YCoSi2 (space group Cmcm) | r2SCAN meta-GGA | volume 16.1 Å³ per atom
ZrAg4 (space group C2/m) | r2SCAN meta-GGA | volume 18.1 Å³ per atom
Co4ZrTaSi4 (space group Cmmm), +1.6% biaxial strain in the (001) plane | DFT (PBEsol) | volume 13.0 Å³ per atom
CaV6O16 (space group Pm) | r2SCAN meta-GGA | volume 12.9 Å³ per atom
Ba3Al2Sb4 (space group Pnma) | HSEsol | volume 33.8 Å³ per atom
Cr2Mn4Zn3N3 (space group C2/c) | r2SCAN meta-GGA | volume 11.9 Å³ per atom
PbSbNO2 (space group P4/mmm) | DFT-LDA | volume 13.0 Å³ per atom
Mn2HfO6 (space group P-31m) | r2SCAN meta-GGA | volume 10.2 Å³ per atom
KIn3As2Se2 (space group P-4m2) | DFT (PBEsol) | volume 31.6 Å³ per atom
Al2PSb (space group R3m), +1.5% uniaxial strain parallel to [0001] | optB88-vdW | volume 25.4 Å³ per atom
BiInO3 (space group R3c) | PET-MAD-S 1.6 (machine-learned potential) | volume 14.4 Å³ per atom; vs measured: BiInO3 (Pna21): volume 13.99 Å³/atom (diffraction)
VAs2 (space group I4/mmm) | DFT-LDA | volume 14.6 Å³ per atom
Th8N (space group Fm-3m), no spin | r2SCAN meta-GGA | volume 29.4 Å³ per atom
Fe2Sn (space group P-3m1) | DFT (PBEsol) | volume 14.2 Å³ per atom; vs measured: Fe2Sn (P63/mmc): volume 13.45 Å³/atom (diffraction)
K4Ca4AsP3 (space group I4mm) | DFT (PBEsol) | volume 31.0 Å³ per atom
Ag2BeSnTe4 (space group I-4) | r²SCAN+rVV10 | volume 29.8 Å³ per atom
NaTh2S3 (space group P-3m1) | r2SCAN meta-GGA | volume 23.8 Å³ per atom
Ru2BC (space group P-6m2), superlattice with 4/4 periodicity | MS-PBEl | volume 9.9 Å³ per atom
HCoO2 (space group Cmc2_1) | rVV10 | volume 8.2 Å³ per atom; vs measured: HCoO2 (P63/mmc): volume 7.77 Å³/atom (diffraction)
Cs2LiCu3F12 (space group R-3m) | r2SCAN meta-GGA | volume 14.4 Å³ per atom
Sc8RuSn2 (space group Immm) | r2SCAN meta-GGA | volume 22.3 Å³ per atom
DyY3V4O16 (space group C222) | r2SCAN meta-GGA | volume 13.3 Å³ per atom
Ta2Nb3V (space group R-3m) | r²SCAN-L | volume 17.7 Å³ per atom
Ti3Mo2Cu (space group P4/mmm) | OFR2 | volume 15.1 Å³ per atom